With DFT-r2SCAN, we obtain for Sr2HfO4 (space group Pbam) (-1.5% biaxial strain in the (001) plane) a mean atomic volume of 15 Å3/atom. With DFT-r2SCAN, we obtain for AlMg2Sn (space group I4/mmm) a mean atomic volume of 21 Å3/atom. With PET-OMat-S (machine-learned potential), we obtain for MgPd2Sn (space group Fm-3m) a mean atomic volume of 17 Å3/atom. With r2SCAN+rVV10, we obtain for KNaS3Zr (space group C2/c) a mean atomic volume of 26 Å3/atom. Calculations on ordered Al0.8Ga0.2N (space group Immm) with DFT-r2SCAN yield a mean atomic volume of 8 Å3/atom. Calculations on NNiSn3 (space group Cmcm) with DFT-PBEsol yield a mean atomic volume of 17 Å3/atom. Calculations on As3Ge2HgMgP (space group P1) with HISS yield a mean atomic volume of 24 Å3/atom. Calculations on LaNRu2Si2 (space group I4/mmm) with DFT (LDA) yield a mean atomic volume of 15 Å3/atom. Calculations on NpPd2Si2 (space group I4/mmm) (ε_biax = +3.6% in the (110) plane) with CHGNet 0.3.0 (machine-learned potential) (remark: not the ground state) yield a mean atomic volume of 18 Å3/atom. Calculations on Sb4SnTe7 (space group P-3m1) with rVV10 yield a mean atomic volume of 34 Å3/atom. With DFT-PBEsol, we obtain for Mg2O6TiZr (space group R3) a mean atomic volume of 11 Å3/atom. Calculations on Ni3Ta2 (space group P4/nmm) (ε_biax = -0.5% in the (001) plane) with SevenNet-l3i5 (machine-learned potential) yield a mean atomic volume of 14 Å3/atom. Calculations on GeRb3Se3 (space group C2/m) with r2SCAN+rVV10 yield a mean atomic volume of 34 Å3/atom. With DFT-PBEsol, we obtain for F6MoPb (space group P312) ([0001] axis strained uniaxially by +1.5%) a mean atomic volume of 17 Å3/atom. Calculations on CGaNbZr (space group P-6m2) with PET-MAD-S 1.6 (machine-learned potential) yield a mean atomic volume of 16 Å3/atom. With r2SCAN+SOC, we obtain for AsBi3Ga3In (space group R3m) a mean atomic volume of 31 Å3/atom. With DFT-r2SCAN, we obtain for AlCoSc (space group Pnma) a mean atomic volume of 16 Å3/atom. With DFT-r2SCAN, we obtain for CrSe3V (space group P21/m) a mean atomic volume of 20 Å3/atom. With N12, we obtain for stannite-type Cu2MnSe4Sn (ε_biax = +2% in the (001) plane) a mean atomic volume of 23 Å3/atom. With MACE-MPA-0 (machine-learned potential), we obtain for CuGa3In2O6 (space group C2/m) (ε_biax = -3% in the (001) plane) a mean atomic volume of 12 Å3/atom. Calculations on Ge2Ni8Si (space group Immm) with DFT-r2SCAN yield a mean atomic volume of 11 Å3/atom. With r2SCAN+rVV10, we obtain for C3H19NNa2O12P2 (space group P-1) a mean atomic volume of 8 Å3/atom. Experimentally, it has a volume of 8.58 Å³/atom (293 K, diffraction). With DFT-r2SCAN, we obtain for Ir2ZnAl (space group Fm-3m) a mean atomic volume of 13 Å3/atom. Calculations on Sr3Pt4Sb4 (space group Immm) with r2SCAN+rVV10 yield a mean atomic volume of 25 Å3/atom. With DFT (LDA), we obtain for AuCuRb2Se2 (space group C2/m) a mean atomic volume of 31 Å3/atom. Calculations on C4SiTaZr2 (space group P3m1) (ε_biax = -1.5% in the (11-20) plane) with DFT-HSE06 yield a mean atomic volume of 14 Å3/atom. With r2SCAN+U, we obtain for Cu4MgGa2Al2O4(AsO4)4 (space group P1) a mean atomic volume of 14 Å3/atom. With PET-OMAD-S+D3(BJ) (machine-learned potential), we obtain for ε-InSe (space group P-6m2) a mean atomic volume of 27 Å3/atom. With r2SCAN+rVV10, we obtain for Zr5Ge (space group P-62m) a mean atomic volume of 21 Å3/atom. With DFT-r2SCAN, we obtain for BaMgSi2 (space group Pnma) a mean atomic volume of 25 Å3/atom. With DFT-r2SCAN, we obtain for GeHgS4Zn (space group I-4) a mean atomic volume of 23 Å3/atom. Calculations on S3SbTl3 (space group R3m) with DFT (LDA) yield a mean atomic volume of 25 Å3/atom.